DFT results

Sc₂S [#194]
functional: DFT-r2SCAN
ρλ product along the least favorable axis: 28.0 ×10⁻¹⁶ Ω m²
current spin polarization: -13 %

PuRhF₆ [#148]
functional: DFT-r2SCAN
energy above the hull (EAH): 120 meV/atom
cohesive energy Ec: 4.66 eV per atom
ρ: 6.34 g/cm3
formation enthalpy with spin-orbit coupling: -2.904 eV per atom

Zn₆Sr₂Ba [#191]
functional: DFT-r2SCAN
V/N: 26.2 Å³ per atom

(100)-oriented HgLi₂HF₆ surface [#12], thickness t = 5.6 Å
functional: PET-MAD-S 1.6 (machine-learned potential)
surface energy σ: 0.25 J/m²

GaY₃O₆ [#36], Ga(2p) photoemission peak, reference: gallium, in space group 64
functional: DFT-r2SCAN
core-level-to-VBM binding energy difference: 1115.23 eV
core-level shift: -1.17 eV
ΔBE (initial-state contribution): -3.21 eV
final-state contribution to the CLS: 2.04 eV

Zn₃AmP₃ [#63]
functional: DFT-HSE06
computed band gap: 0.00 eV

Li₄Mn₃VP₄O₁₆ [#6]
functional: r²SCAN+U
slope of Eg versus pressure: 18.0 meV/GPa
computed change in band gap per unit volumetric strain: -1.68 eV
computed direct band gap deformation potential ∂Eg,dir/∂ln V: -1.59 eV
normalized volume derivative of the magnetic moment, (V/M)(dM/dV): 0.05
B: 93.2 GPa

Ca₈N₅ [#216]
functional: DFT-r2SCAN
shear elastic modulus: 26 GPa
elastic modulus: 67 GPa

NpLiICl₄ [#12]
functional: r²SCAN+U
Np-site μ_spin magnitude (incl. SOC): 2.74 Bohr magnetons

HgPbP14 [Pnma], Hg vacancy, in the growth that favours it most
functional: r²SCAN with HSE06 band edges
remark: further charges may be stable
E_form (EF at midgap): 0.79 eV

GaAlSe2 [P-6m2], -3% biaxial strain in the (0001) plane
functional: rev-vdW-DF2
V/N: 23.9 Å³ per atom

Zn₀.₁₂₅Mg₀.₈₇₅GeP₂ [#122], disordered solid solution
functional: DFT-r2SCAN
formation energy: -0.38 eV per atom

ZnInAlS4 [I-4]
functional: DFT-r2SCAN
remark: without LO-TO splitting
highest phonon wavenumber at q = 0 (without LO–TO splitting): 458 1/cm

oP10-FeB₄
functional: DFT-r2SCAN
V/N: 7.1 Å³ per atom
measured: volume = 7.28 Å³/atom (diffraction)

film of Ru (0001) on diamond-structured C (111)
functional: r²SCAN+rVV10
remark: this method failed its lab check
work of separation: 2.78 J/m²
work of adhesion (capped at twice the metal surface energy): 2.78 J/m²
wetting angle θ: 98 degrees

CoFeTaSi [#216]
functional: DFT-PBEsol
density of states N(E) averaged over approximately EF ± 0.4 eV: 0.402 states/eV per atom
spin polarization ratio near the Fermi energy: 39.79 %
Γ-point frequency of the computational cell's topmost phonon branch: 320.9 1/cm
maximum site-projected spin moment: 1.085 Bohr magnetons

Ti₄HfC₅ [#139]
functional: DFT-r2SCAN
V/N: 10.7 Å³ per atom

alumotantite (TaAlO₄)
functional: DFT-r2SCAN
bulk elastic modulus: 262 GPa

Y₅Si₄ [#14]
functional: DFT-r2SCAN
Fermi-level DOS projected onto Y 4d orbitals (per eV per Y atom): 0.85
Fermi-level DOS projected onto Si 3p orbitals (per eV per Si atom): 0.17

Al₃DyCl₁₂ [#151], Ti-for-Al substitution (Ti_{Al}), Wyck. 6c, x/a = 0.03, y/b = 0.44, z/c = 0.27
functional: r²SCAN+rVV10 with HSE06 band edges
remark: 4f levels left out
(1+/0) level relative to the valence band maximum: 2.51 eV
(1+/0) level's depth below the conduction band minimum: 3.19 eV

Ru₃Cr [#194]
functional: DFT-r2SCAN
chromium site moment: 2.39 Bohr magnetons
ruthenium site moment: -0.58 Bohr magnetons

(112̄0)-oriented NiMg₂O₃ surface [#164], thickness t = 7.5 Å
functional: DFT-PBEsol
surface energy σ: 2.12 J/m²

Ta6FeAl [Pm-3]
functional: DFT-r2SCAN
Ta 5d orbital occupancy per atom: 4.1
Ta 5d-band center vs. EF (occupied states): -2.12 eV
Fe 3d orbital occupancy per atom: 6.7
Fe 3d-band center vs. EF (occupied states): -2.28 eV
Al 3p orbital occupancy per atom: 2.4
Al 3p-band center vs. EF (occupied states): -3.12 eV

MgAl2O4 spinel [Fd-3m], on the r2SCAN structure
functional: GLLB-SC
computed direct gap Eg^dir: 9.04 eV